Computed values

DFT-HSE06 run on TaTiSi2P2 [P4mm, #99] finished: mean density of states in a window of roughly ±0.2 eV centred on E_F = 0.190 states/eV per atom
DFT-HSE06 run on SiC3H9Cl [P21/m, #11] finished: computed E_gap = 7.31 eV
DFT-r2SCAN run on CsAsO3 [P21/c, #14] finished: ΔE(VB1–VB2) = 0.00 eV
r²SCAN with spin–orbit coupling run on Bi2AsS2 [C2/m, #12], electron carriers (remark: The undoped crystal's own electrons and holes change the coefficient by 10 μV/K or more up to 10¹⁹ per cm³ at 300 K, up to 10²⁰ at 600 K and up to 10²⁰ at 900 K, and the second set's often at heavier doping and lower temperature too. Those values hang on the gap, and on giving electrons and holes the same relaxation time. r2SCAN usually makes a gap too narrow. HSE06 gives these bands a gap of 0.12 eV) finished: peak relaxation-time-normalized power factor at 300 K = 6.6 ×10¹⁰ W/(m K² s), peak relaxation-time-normalized power factor at 600 K = 16 ×10¹⁰ W/(m K² s), peak relaxation-time-normalized power factor at 900 K = 31 ×10¹⁰ W/(m K² s)
r²SCAN+rVV10 run on tantalum disulfide [R-3m, #166] (remark: metallic, and in good metals electrons carry most of the heat) finished: B/G ratio = 1.75, longitudinal sound velocity v_L = 3.54 km/s, transverse sound velocity = 2.02 km/s, average acoustic velocity = 2.24 km/s, characteristic Debye temperature Θ = 246 K, minimum phonon thermal conductivity = 0.57 W m-1 K-1; vs expt.: TaS2 (2H, CDW state, P63/mmc): Debye temperature 249 K (single crystal, calorimetric, low-temperature specific heat)
DFT-HSE06 run on NaRu(OH)6 [R-3] finished: computed E_gap = 2.50 eV
DFT-r2SCAN run on copper uranate [P21/c, #14] finished: magnetic moment = 0.00 μB/atom
DFT-r2SCAN run on MnPd12Bi3 [P4/mmm, #123] finished: first-neighbor distance r(Mn–Pd) = 2.76 angstrom, smallest palladium–palladium separation d_min = 2.76 angstrom, first-neighbor distance r(Pd–Bi) = 2.82 angstrom
r²SCAN with spin–orbit coupling run on NiN2Se2 [C2/m, #12], free holes (remark: The undoped crystal's own electrons and holes change the coefficient by 10 μV/K or more up to 10²⁰ per cm³ at 300 K, up to 10²⁰ at 600 K and up to 10²⁰ at 900 K, and the second set's often at heavier doping and lower temperature too. Those values, of which some even have their sign reversed, hang on the gap, and on giving electrons and holes the same relaxation time. r2SCAN usually makes a gap too narrow. HSE06 gives these bands a gap of 0.30 eV) finished: peak relaxation-time-normalized power factor at 300 K = 2.9 ×10¹⁰ W/(m K² s), peak relaxation-time-normalized power factor at 600 K = 5.5 ×10¹⁰ W/(m K² s), peak relaxation-time-normalized power factor at 900 K = 8.5 ×10¹⁰ W/(m K² s)
DFT-r2SCAN run on NbV2O7 [Pa-3, #205] finished: theoretical density = 3.05 g/cm³, signed distance to the hull of all other phases (positive above) = 34 meV atom⁻¹, cohesive energy = 6.23 eV/atom
r²SCAN+U and HSE06 run on La2AlCrO6 [C2/m, #12] finished: ω_LO,max = 736 cm⁻¹
DFT (LDA) run on tetragonal yttrium dicarbide, -2% strain applied along the [110] axis finished: computed E_gap = 0.00 eV; vs expt.: unstrained YC2 (I4/mmm): band gap 0 eV (a metal, no gap)
DFT-r2SCAN run on ZnRu2O4 [Fd-3m, #227] finished: volume per atom = 11.0 Å^3/atom
r²SCAN+U+rVV10 run on Cs2PbMnBr6 [P-3m1] finished: magnitude of the Mn spin magnetic moment with spin-orbit coupling = 4.57 μB
DFT-r2SCAN run on calcium monophosphide [P-6m2, #187] finished: electron Fröhlich coupling constant = 0.750, binding energy of the electron polaron = 28 meV, polaron-renormalized electron effective mass = 0.31 mₑ, Fröhlich electron-phonon coupling parameter for holes = 0.810, hole-polaron binding energy E_b = 29 meV, hole polaron effective mass = 0.64 mₑ
DFT-HSE06 run on RbKC2O2 [Cmcm], -3% uniaxial strain along [010] (remark: doubtful) finished: directional harmonic mean hole mass ⟨1/m_h*⟩⁻¹ = 2.494 mₑ
DFT-r2SCAN run on B1 hafnium carbide finished: density of electronic states at ε_F = 0.12 per eV per atom
HSE03 run on Rh6NiPt [Cmmm, #65] (remark: doubtful) finished: volume per atom = 13.6 Å^3/atom
r²SCAN+rVV10 with HSE06 band edges run on Ag2InAlSe4 [I-4, #82], substitutional N on the Se site finished: acceptor level (0/-) above E_v = 0.46 eV, acceptor level (0/-) below E_c = 1.15 eV
r²SCAN+rVV10 run on manganese phosphorus trisulfide [R-3, #148], T/K = 300 finished: median mean free path (MFP) of heat-conducting phonons = 46 nm, median v_g of heat-carrying phonons = 3.2 km/s, τ_median of heat-conducting phonons = 13 ps
r²SCAN+rVV10 run on HoBiS3 [R3c, #161] (remark: 4f moments left out) finished: magnetic moment = 0.00 μB/atom
PBEsol+SOC run on GaAlBAs3 [P3m1, #156] finished: computed E_gap = 0.18 eV
DFT-r2SCAN run on La3Rh2In3 [C2/m] finished: plasma frequency = 2.84 eV, RMS Fermi velocity = 4.03 ×10⁵ m/s, bulk resistivity × electron mean free path = 26.1 ×10⁻¹⁶ Ω m², lowest Drude plasma frequency = 2.36 eV, largest principal value of ω_p = 3.33 eV, resistivity × MFP along the best axis = 19.3 ×10⁻¹⁶ Ω m²
r²SCAN+rVV10 run on (NH3OH)Cl [P21/c, #14] finished: m*_DOS (electrons) = 1.2 mₑ, effective DOS N_c (T = 300 K) = 3.1e+19 per cm³, splitting between the lowest and second-lowest conduction bands = 0.27 eV, hole effective mass = 2.9 mₑ, hole DOS mass m_dh = 4.5 mₑ, effective density of states in the valence band at 300 K = 2.4e+20 per cm³
DFT-r2SCAN run on TiV4W3 [P4/mmm, #123] finished: d(log moment)/d(log volume) = 7.05, bulk modulus B = 212 GPa
DFT-r2SCAN run on Ti3Mn3Ge2Si [P-62m, #189] finished: plasma frequency = 2.09 eV, RMS Fermi velocity = 2.42 ×10⁵ m/s, bulk resistivity × electron mean free path = 31.5 ×10⁻¹⁶ Ω m², lowest Drude plasma frequency = 1.40 eV, largest principal value of ω_p = 3.02 eV, resistivity × MFP along the best axis = 16.4 ×10⁻¹⁶ Ω m²
DFT-r2SCAN run on Mg3Co4Ge3 [P4/nmm, #129] finished: volume per atom = 14.8 Å^3/atom
DFT-r2SCAN run on Ge2B2O5 [P1] finished: bandgap pressure coefficient α_P = -28.5 meV/GPa, computed dE_g/d ln V = 1.34 eV, computed V(∂E_g^dir/∂V) = 1.72 eV, bulk modulus B = 47.0 GPa
DFT-r2SCAN run on gittinsite (CaZrSi2O7), T/K = 600 finished: phonon frequency below which 50% of the heat is carried = 119 cm⁻¹, phonon frequency below which 90% of the heat is carried = 490 cm⁻¹
DFT-r2SCAN run on ScSnNbO6 [P42nm] finished: ΔH_f = -2.82 eV/atom
r²SCAN+rVV10 run on La6Ge2AsSe3 [C2/m, #12] finished: unscreened Drude plasma energy = 2.76 eV, lowest unscreened intraband plasma energy over electric-field directions = 2.68 eV, lowest bulk plasmon energy = 11.93 eV, solar absorptivity of the opaque material = 67 %, light transmittance τ_v of a 10 nm layer = 52 %, width of the hyperbolic region = 0.00 eV
HSE06 with spin–orbit coupling run on Hf2ZrSe6 [C2/m, #12] finished: undoped electrical conductivity over relaxation time along the best-conducting direction at 600 K = 0.0062 ×10¹⁸ per Ω m s, undoped electrical conductivity over relaxation time along the best-conducting direction at 900 K = 0.14 ×10¹⁸ per Ω m s, σ_2/τ (undoped, 600 K) = 0.0058 ×10¹⁸ per Ω m s, σ_2/τ (undoped, 900 K) = 0.13 ×10¹⁸ per Ω m s, undoped σ/τ along the least conducting axis at 600 K = 0.0015 ×10¹⁸ per Ω m s, undoped σ/τ along the least conducting axis at 900 K = 0.038 ×10¹⁸ per Ω m s